Computed values

[RPBE] hexagonal diamond Si, +2.25% shear deformation between [1-100] and [11-20]: lowest optical phonon at the zone centre (negative if imaginary) = 105.3 cm⁻¹
[DFT-PBEsol] rock salt BaSe [Fm-3m]: calculated smallest direct gap = 2.004 eV; vs measured: smallest direct gap 3.66 eV (NaCl type, single crystal, 2 K, direct gap at X point)
[PET-OMAD-S (machine-learned potential)] delafossite CuAlO2 [R-3m], at 2 GPa: bulk modulus = 189 GPa; vs measured: CuAlO2 (R-3m): bulk modulus 200 GPa (high-pressure X-ray diffraction)
[PBEsol with the coupling to phonons] TaS [P-6m2]: Sommerfeld coefficient γ = 5.12 mJ/(mol K²)
[PET-OMAD-S (machine-learned potential)] defect chalcopyrite ZnIn2Se4: shear modulus (Hill average) = 17.89 GPa, Young's modulus (Hill average) = 45.46 GPa, elastic constant C11 = 46.31 GPa, elastic constant C12 = 27.44 GPa, elastic constant C13 = 25.35 GPa, elastic constant C33 = 48.12 GPa
[DFT-PBE] MnFe3Si2 [P-3m1]: magnetic moment = 0.50 μB per atom
[DFT-PBEsol] gamma-TiAl, P = 6 GPa: phonon-limited resistivity at 300 K = 17.9 μΩ cm; vs measured: TiAl (phase not stated) at ambient pressure: resistivity 48.5 μΩ cm (fused sample)
[HSE03] tetragonal yttrium scandium indium nitride YScIn2N4 [P4mm]: calculated band gap = 1.45 eV